Calculated properties

orthorhombic SrS2 (strontium disulfide) in Immm, No. 71 was studied in DFT-HSE06, where its calculated bandgap equals 1.6 eV. When SrS2 (C2/c) is measured, the band gap is 2.47 eV (nanostructure, diffuse reflectance).
PdCrO2 in R-3m was studied in RPBE (remark: in its own antiferromagnetic order), where its net spin moment equals 0.0 Bohr magnetons per atom.
Fr2CuAmBr6 in Fm-3m was studied in r2SCAN+rVV10, where its absolute local spin moment on Cu including SOC equals 0.16 μB, its absolute local spin moment on Am including SOC equals 5.84 μB and its net spin moment μ_S from a spin-orbit calculation equals 5.85 μB per formula unit.
the (101) orthorhombic As4Ca3 surface in Fdd2, No. 43 (outermost layer As, subsurface As and Ca, from the bulk band edges) was studied in DFT-HSE06, where its surface ionization potential equals 4.4 eV.
Within r2SCAN+rVV10, thorium(IV) phosphide (100) [I-43d] with a hafnium nitride (100) [Fm-3m] overlayer (remark: this method failed a lab check: work of separation) is found to have a W_sep of 1.76 J m⁻².
Within r2SCAN+U shifted to the HSE06 gap, trigonal AsMnO6Pa in P-31c, No. 163 is found to have a refractive index extrapolated to infinite wavelength of 2.04, an optical permittivity ε_opt of 4.16, a real part of the complex refractive index at 589 nm of 2.09, a birefringence in the long-wavelength limit of 0.162, a birefringence (λ = 589 nm) of 0.174 and a ν_d of 29.
Within DFT-r2SCAN, the (100) surface of LaFe2AsN in Cmcm (ending in LaFe2AsN over LaFe2AsN) is found to have an outward shift δz of outer As atoms with respect to mid-slab of 0.18 Å, an outward shift δz of outer Fe atoms with respect to mid-slab of -0.20 Å, an outward shift δz of outer N atoms with respect to mid-slab of -0.27 Å and an outward shift δz of outer La atoms with respect to mid-slab of -0.12 Å.
tetragonal B2Co2Gd in I4/mmm, No. 139 was studied in DFT-r2SCAN, where its bare intraband plasma frequency ħω_p equals 4.24 eV, its unscreened plasma energy (minimum over polarisation directions) equals 3.74 eV, its lowest bulk plasmon energy equals 14.41 eV, its solar-weighted absorptance of an optically thick sample equals 48 %, its luminous transmittance of a 10 nm thick film equals 31 % and its hyperbolic bandwidth equals 0.00 eV.
Within r2SCAN+rVV10, a self-trapped electron in monoclinic HgTe3Zn2 in Cc, No. 9 (remark: no self-trapped carrier was found) is found to have a polaron self-trapping energy of 0.00 eV.
tetragonal Ca2Ge3InPd4 in P-4m2, No. 115 was studied in DFT-r2SCAN, where its ε_2 at 3 eV excluding the intraband (Drude) term equals 4.5 and its ε_2 at 5 eV excluding the intraband (Drude) term equals 6.4.
Within DFT-r2SCAN, cubic Cu64Ne in Fm-3m, No. 225 (nonmagnetic calculation) is found to have an E_form of 0.1 eV/atom.
orthorhombic Se5Zr in Cmcm, No. 63 was studied in HSE06+SOC, where its Seebeck tensor component S_cc at room temperature without doping equals 89 μV K⁻¹, its Seebeck tensor component S_cc at 600 K without doping equals 65 μV K⁻¹ and its Seebeck tensor component S_cc at 900 K without doping equals 45 μV K⁻¹.